Crystal & Space group & System & Method & Remark & Result & experiment \\
\hline
Mo3 S5 Se1 & Cm & two-dimensional structure, 2 layers thick & PBE+D3(BJ) & - & cleavage energy 0.55 J/m² & - \\
TiSi3C4 & P-4m2 & +2% biaxial strain in the (001) plane, other dimensions held & PET-OMat-S (machine-learned potential) & - & energy relative to the unstrained cell 11.76 meV/atom; mean in-plane stress, positive in tension 8.079 GPa & - \\
γ-CuI & - & - & a fit to the RPA's screening (on r2SCAN's bands) & - & inverse range of the screening 1.24 Å⁻¹ & - \\
Na2SrGeO4 & Cmc21 & - & r²SCAN & - & energy of formation -2.22 eV per atom & - \\
Ir2Sb & Fm-3m & - & GGA-PBEsol & - & lowest optical phonon at the zone centre (negative if imaginary) 154.0 cm⁻¹; electron-phonon coupling constant λ 0.195; electrons' mean free path at 300 K 23.00 nm & - \\
antiperovskite La$_3$InC & - & - & r²SCAN & - & volume 29.0 Å³ per atom & - \\
Al1 Cu1 Rh2 & Pmm2 & - & MACE-MPA-0 (machine-learned potential) & - & lowest optical phonon at the zone centre (negative if imaginary) 91.78 cm⁻¹ & - \\
LiB3O5 & C2 & - & r²SCAN & - & density 3.03 g/cm³; energy above competing phases 75 meV/atom; cohesive energy 6.33 eV/atom & LiB3O5 (Pna21): density = 2.47 g/cm³ (298 K) \\
Ge3 La5 N1 & P6$_3$/mcm & - & r2SCAN+rVV10 & - & density 6.50 g/cm³; cohesive energy 5.33 eV/atom; states at Fermi level 0.141 per eV per atom & - \\
As3 Cs1 Zr2 & P-3m1 & - & r²SCAN & - & volume 26.1 Å³ per atom & - \\
Na2 O3 Rh1 & C2/m & double counting: following, kelvin: 600 & PBEsol+DMFT at 600 K, paramagnetic & - & paramagnet's gap by DMFT 0.0 eV; mass enhancement by DMFT 1.8; electronic heat capacity coefficient γ by DMFT, per formula unit 30.1 mJ/(mol K²); paramagnet's largest lasting local moment along one axis by DMFT 0.6 μB; largest instantaneous local moment along one axis by DMFT 1.39 μB & - \\
FeVO4 & Cmcm & - & r2SCAN+U & - & density 3.96 g/cm³; energy above competing phases 4 meV/atom & FeVO4 (phase not stated): density = 3.65 g/cm³ (crystalline phase) \\
B1 ScN & - & uniaxial [001] strain of +2% & r²SCAN & - & energy relative to the unstrained cell 4.833 meV/atom; uniaxial stress, positive in tension 6.568 GPa & - \\
O6 Sr2 Te1 Ti1 & R3 & - & an independent-particle absorption spectrum (r2SCAN, shifted to HSE06's gap) & - & birefringence at 589 nm 0.170; refractive index at 589 nm 2.18; computed height of the onset of absorption above the band gap 0.45 eV & - \\
BaMgC2O6 & R-3m & (11-20) surface, 7.6 Å film & PBE+D3(BJ) & doubtful: it includes the strain energy of another functional's geometry & surface energy 0.96 J/m² & - \\
(001)-oriented Ca1 Mg1 Na2 surface & P4mm & - & PET-MAD (on structures that it relaxed, not DFT) & - & barrier to splitting gaseous NH3 by a learned potential, which relaxed the structures 0.92 eV; barrier to splitting adsorbed NH3 by a learned potential, which relaxed the structures 1.32 eV & - \\
alpha-MoTe$_2$ & - & - & HSE & - & computed band gap 1.19 eV & band gap = 1.0 eV (2H, indirect, bulk) \\
rhombohedral Bi & - & - & LDA & - & computed band gap 0.00 eV & smallest direct gap = 0.01 eV (0 K, L-point gap of a semimetal, indirect band overlap) \\
AlB2-type MgB$_2$ & - & - & r²SCAN & - & resistivity at 300 K 6.6 μΩ cm & resistivity = 9.6 μΩ cm (polycrystal, 300 K) \\
AlB2-type TaB$_2$ & - & - & PET-MAD-S 1.6 (machine-learned potential) & - & shear modulus (Hill average) 200.2 GPa; Young's modulus (Hill average) 474.2 GPa; elastic constant C11 501.6 GPa; elastic constant C12 106.1 GPa; elastic constant C13 158.8 GPa; elastic constant C33 405.2 GPa & shear modulus = 228 GPa (powder), Young's modulus = 478 GPa (ceramic, 298 K, extrapolated to zero porosity) \\
rhombohedral perovskite LaAlO$_3$ & - & pressurized to 4 GPa & GGA-PBEsol & - & lowest optical phonon at the zone centre (negative if imaginary) 28.93 cm⁻¹; mean lattice thermal conductivity at 300 K 8.784 W/(m K); lattice thermal conductivity across the c axis at 300 K 8.092 W/(m K); lattice thermal conductivity along the c axis at 300 K 10.17 W/(m K); mean lattice thermal conductivity at 300 K with a single isotope of each element 8.793 W/(m K) & LaAlO3 (R-3c) at ambient pressure: thermal conductivity = 0.32 W/(cm K) (single crystal, substrate at superconducting YBCO bolometer operating temperature), thermal conductivity = 9 W/(m K) (295 K) \\
FeAsO4 & I41md & - & r²SCAN & - & net moment 0.00 μB per atom & - \\
Ga1 Nb1 O6 Sr2 & I4/m & - & r²SCAN & - & density 5.88 g/cm³; energy above competing phases -28 meV/atom; cohesive energy 5.97 eV/atom & - \\
Br6 Na2 Pt1 & P2$_1$/c & - & r²SCAN & - & electronic permittivity 4.53 & - \\